Within HSE03, Zr2As2S (P-3m1, #164) is found to have a theoretical band gap of 0.83 eV.

cuprite (Cu2O) was studied in r²SCAN+rVV10, where its volume equals 12.6 Å³ per atom. In experiments on Cu2O (Pn-3m), the volume is 12.96 Å³/atom (diffraction).

AgH2F4 (P21/c, #14) was studied in the learned potential PET-MAD, at its own relaxed structure and not DFT's, where its volume in a learned potential, at its own relaxed structure equals 11.13 Å³ per atom, its formation energy in a learned potential, at its own relaxed structures equals -1.479 eV per atom and its energy above rivals in a learned potential, at its own relaxed structures equals 23 meV per atom.

Within PBEsol, HfCu2Al (Fm-3m) (on the lattice of TiCu2Al) is found to have a density of states within about 0.2 eV of the Fermi level of 0.280 states/eV per atom, a mean Fermi velocity of 7.944 10⁵ m/s, a shear modulus (Hill average) of 74.13 GPa, a Young's modulus (Hill average) of 199.3 GPa, an elastic constant C11 of 271.2 GPa and an elastic constant C12 of 183.6 GPa.

Within r²SCAN+rVV10, Ca2C3 (C2/m, #12) is found to have a magnetic moment of 0.00 μB per atom.

KOH (Cmc21) was studied in r²SCAN, where its formation energy equals -1.44 eV per atom. In the lab, KOH (monoclinic, P21/m) shows a formation enthalpy of -424.7 kJ/mol (298.15 K).

Within r²SCAN+U, CoLiGe2O6 (C2/c, #15) is found to have a density of 5.09 g/cm³ and an energy above competing phases of 92 meV/atom.

Within PBEsol, Zn5Yb (P6/mmm, #191) is found to have a density of 8.47 g/cm³ and a states at Fermi level of 0.56 per eV per atom.

Within PBE, ordered Cs0.5K0.5F (P4/mmm, #123) (remark: doubtful: the cell and its end members may not have kept one structure) is found to have an energy of mixing from CsF and KF in the Fm-3m structure of 48.90 meV/atom.

Within PET-OMAD, Os4SrCsP4 (P4/mmm, #123) is found to have a rise of pressure for each kelvin at fixed volume and 300 K by a learned potential of 2.48 MPa/K.

Within r²SCAN+rVV10, IrThCl (P-3m1, #164) is found to have a magnetic moment of 0.00 μB per atom.

Within SevenNet-l3i5 (machine-learned potential), In2ZnSe2Te2 (C2, #5) is found to have a formation energy of -0.49 eV per atom.

Within r²SCAN, TiCrAgS4 (P2/m, #10) is found to have a theoretical least direct gap of 0.23 eV.

Within r²SCAN+rVV10, PdBiO3 (Cmcm, #63) is found to have a volume of 12.5 Å³ per atom.

Within Stillinger-Weber (force field), wurtzite ZnS (P63mc) (+0.75% biaxial strain in the (0001) plane) (remark: without LO-TO splitting) is found to have a highest zone-center phonon of 471 cm⁻¹. Experiment gives unstrained ZnS (F-43m) a highest zone-centre phonon of 277 cm⁻¹ (Raman scattering at room temperature).

ScTaS2 (P-6m2, #187) was studied in r²SCAN+SOC, where its formation energy equals -1.13 eV per atom.

Within WC, Heusler GaNi2Ta is found to have a density of states within about 0.2 eV of the Fermi level of 0.546 states/eV per atom and a mean Fermi velocity of 3.664 10⁵ m/s.

Within HSE06, YLi2NaSb2 (P63/mmc, #194) is found to have a theoretical least direct gap of 1.02 eV, a theoretical band gap with spin-orbit coupling of 0.42 eV, a density of 4.09 g/cm³ and an energy above competing phases of 68 meV/atom.

InCsPo2 (I4/mcm, #140) was studied in HSE06, where its theoretical least direct gap equals 1.79 eV.

Within PBE, Mn2NbB2C (Cmmm, #65) is found to have a density of 6.97 g/cm³, a cohesive energy of 6.35 eV/atom and a states at Fermi level of 0.50 per eV per atom.

NiCs2F6 (Fm-3m, #225) was studied in PBEsol, where its density equals 4.210 g/cm³, its mean distance to the nearest neighbour equals 2.094 Å, its lattice constant a equals 8.844 Å and its mean distance from the Cs site to its 12 nearest neighbours equals 3.155 Å. When NiCs2F6 (Fm-3m) is measured, a = 8.92 Å (cubic).

B2P6S12 (P-1, #2) was studied in r²SCAN+D4, where its formation energy equals -0.20 eV per atom.

Within PBE, hcp Mg (P63/mmc) is found to have a lowest optical phonon at the zone centre (negative if imaginary) of 158.6 cm⁻¹.

Within r²SCAN, Pb2TeO5 (C2/c) is found to have a density of 8.70 g/cm³, an energy above competing phases of -29 meV/atom and a cohesive energy of 4.02 eV/atom. Experimentally, Pb2TeO5 (C2/c) has a density of 8.806 g/cm³ (ottoite, calculated from X-ray cell).